Calculated properties

* LiBaGaF6 (space group P-31c), uniaxially strained by -0.5% along [0001]: PBE volume 15.2 Å³ per atom
* zinc-blende aluminum arsenide, pressure: 8 GPa: PBE+rVV10L volume 21.2 Å³ per atom [experimental value: AlAs (F-43m) at ambient pressure: volume 22.67 Å³/atom (diffraction)]
* Zn2SSe (space group P3m1), (0001) plane strained biaxially by +1.6%, remaining dimensions unchanged: PBEsol computed smallest direct gap 1.393 eV
* AgHgAuS2 (space group C2/c): r2SCAN density 7.89 g/cm³, energy above competing phases -8 meV/atom, cohesive energy 2.72 eV/atom